First-principles data

Compound & Symmetry & System & Theory & Volume [Å³/atom] & experiment \\
\hline
Ti4RuRh & P4/mmm & - & PBEsol & 14.8 & - \\
Ga3AsSb2 & P3m1 & at 8 GPa & PBEsol & 23.8 & - \\
As2Ga2NSb & Imm2, no. 44 & - & PBEsol & 20.6 & - \\
CO3Rb2 & P21/c, no. 14 & - & B3LYP & 19.4 & volume = 17.98 Å³/atom (diffraction) \\
InLuMgSc & F-43m, no. 216 & - & rev-vdW-DF2 & 23.4 & - \\
C26H18N6PtS4 & P-1, no. 2 & - & r2SCAN+rVV10 & 11.4 & - \\
KGa3Cl8 & C2/m & - & r2SCAN+rVV10 & 29.1 & - \\
GeHf3N2 & P63/mmc, no. 194 & - & MACE-MPA-0 (machine-learned potential) & 14.1 & - \\
Ca2NbO6Y & P21/c, no. 14 & - & HSE06 & 13.0 & - \\
C24H40CoN2Si2 & P-1, no. 2 & - & r2SCAN+rVV10 & 8.9 & - \\
Ag3Cu2Zr3 & P-62m, no. 189 & - & PBEsol & 17.7 & - \\
CdMgPbSe4Zn & I-4, no. 82 & +2% uniaxial strain parallel to [110] & PET-OMAD-S (machine-learned potential) & 28.2 & - \\